At the r2SCAN meta-GGA level, BeSiAsP (I2_12_12_1) shows an elastic constant (C11) of 162 GPa, an elastic constant (C12) of 55.7 GPa, an elastic constant (C13) of 57.5 GPa, an elastic constant (C22) of 159 GPa, an elastic constant (C23) of 56.7 GPa and an elastic constant (C33) of 163 GPa.
According to r2SCAN meta-GGA, CuMg2GaS4 (I-42m) has an electron mass (in the ab plane) of 0.25 m_e and an electron mass (along c) of 0.28 m_e.
According to GGA-PBEsol, MgScNi4 (F-43m) has a density of states within about 0.2 eV of the Fermi level of 0.825 states/eV per atom, a shear modulus (Hill average) of 75.93 GPa, a Young's modulus (Hill average) of 195.3 GPa, an elastic constant C11 of 232.0 GPa, an elastic constant C12 of 112.5 GPa and an elastic constant C44 of 89.13 GPa.
At the r2SCAN meta-GGA level, Sc3Se2S2 (C2/m) shows a resistivity times mean free path along worst axis of 30.7 ×10⁻¹⁶ Ω m².
According to r2SCAN meta-GGA, the (100) face of BiInO3 (bismuth indate) (Pnma) (outermost layer 2 O, subsurface BiO) has a surface energy of 0.86 J/m2.
According to GGA-PBEsol, a neutral aluminum antisite on the yttrium site in Y2Ni4AlSi3 (P-4m2) (30-atom cell, from the pure elements) has a formation energy of 3.14 eV.
At the r2SCAN+U level, CoPa2SnO8 (Cmmm) shows an electron density of states mass of 13 m_e, an effective density of conduction states at 300 K of 1.1e+21 per cm³, a distance to the next conduction band of its spin of 0.00 eV, a hole mass of 6.2 m_e, a hole density of states mass of 8.5 m_e and an effective density of valence states at 300 K of 6.2e+20 per cm³.
According to r2SCAN + spin-orbit coupling, p-type carriers in ScCuSi (Pnma) (remark: The undoped crystal's own electrons and holes change the coefficient by 10 μV/K or more up to 10²¹ per cm³ at 300 K, up to 10²¹ at 600 K and up to 10²¹ at 900 K, and the second set's often at heavier doping and lower temperature too. Those values hang on the overlap, and on giving electrons and holes the same relaxation time. r2SCAN can close a real gap. HSE06 gives these bands no gap) has a highest power factor over relaxation time (300 K) of 1.3 ×10¹⁰ W/(m K² s), a highest power factor over relaxation time (600 K) of 2.8 ×10¹⁰ W/(m K² s) and a highest power factor over relaxation time (900 K) of 3.1 ×10¹⁰ W/(m K² s).
According to DD-RSH-CAM with spin-orbit coupling, ordered MgSe0.5S0.5 (P-4m2) has a theoretical band gap of 4.71 eV.
At the HSE06 hybrid DFT level, Cd 3d5/2 in wurtz-stannite Ag2CdSiS4 shows a binding energy from the valence band top of 402.20 eV.
According to r2SCAN+rVV10, Cs2O (dicesium oxide) (R-3m) has an exfoliation energy of 12.2 meV/Å², an exfoliation energy of 60 meV/atom, a layer ionisation energy of 1.82 eV and a layer electron affinity of 0.83 eV.
According to r2SCAN+rVV10, La8Si3Sb3 (C2) has a resistivity times mean free path along worst axis of 52.6 ×10⁻¹⁶ Ω m².
According to r2SCAN+D3(BJ), SnWS3Se (C2/m) has a density of states within about 0.4 eV of the Fermi level of 0.326 states/eV per atom.
According to r2SCAN meta-GGA, Ti10AuSn6 (P-31m) has a plasma frequency of 1.88 eV, a rms Fermi velocity of 2.20 ×10⁵ m/s, a resistivity times mean free path of 32.8 ×10⁻¹⁶ Ω m², a lowest plasma frequency of 1.87 eV, a highest plasma frequency of 1.88 eV and a resistivity times mean free path along best axis of 32.1 ×10⁻¹⁶ Ω m².
According to PBE0, ordered GeS0.25Se0.75 (Pm) (+2% uniaxial strain along [010], other dimensions held) has a theoretical band gap of 2.43 eV. Measurements on GeS0.25Se0.75 (alloy, Pnma) find a band gap of 1.27 eV (nanostructure, diffuse reflectance).
According to r2SCAN meta-GGA, NdIr4B4 (P4_2/n) has an interband ε2 (3 eV) of 14 and an interband ε2 (5 eV) of 10.
At the BLYP level, Zr3CoRuSn3 (P-62c) (remark: doubtful: it includes the strain energy of another functional's geometry) shows an energy of mixing from Zr3Co2Sn3 and Zr3Ru2Sn3 in the P-62m structure of 3.940 meV/atom.
According to r2SCAN+rVV10, a substitutionally disordered alloy of Sn0.486Sr0.514Te (Fm-3m) has a formation energy of -1.15 eV/atom.
According to r2SCAN meta-GGA, Ac4O2S3F2 (P-3m1) (at 600 K) has a frequency below which heat is carried in 100 nm grains (50%) of 64 cm-1 and a frequency below which heat is carried in 100 nm grains (90%) of 129 cm-1.
According to OFR2, MnAl (manganese aluminum) (Pm-3m) has a volume of 12.4 Å³/atom.
According to HSE06 hybrid DFT, Ba2La2O5 (Cmce) has a theoretical least direct gap of 4.67 eV, a theoretical band gap with spin-orbit coupling of 4.58 eV, a density of 6.75 g/cm³ and an energy above competing phases of 54 meV/atom.
At the HSE06 hybrid DFT level, RbFeCl3 (C2/c) shows a theoretical band gap of 3.62 eV.
According to r2SCAN meta-GGA, NpCo2B6 (Immm) has a states at the Fermi level per eV per atom of its element (Np 6d) of 0.13, a states at the Fermi level per eV per atom of its element (Np 5f) of 0.28, a states at the Fermi level per eV per atom of its element (Co 3d) of 0.54 and a states at the Fermi level per eV per atom of its element (B 2p) of 0.089.
According to r2SCAN meta-GGA, CoNi2 (C2/c) has an elastic constant (C11) of 410 GPa, an elastic constant (C12) of 161 GPa, an elastic constant (C13) of 110 GPa, an elastic constant (C22) of 362 GPa, an elastic constant (C23) of 125 GPa and an elastic constant (C33) of 426 GPa.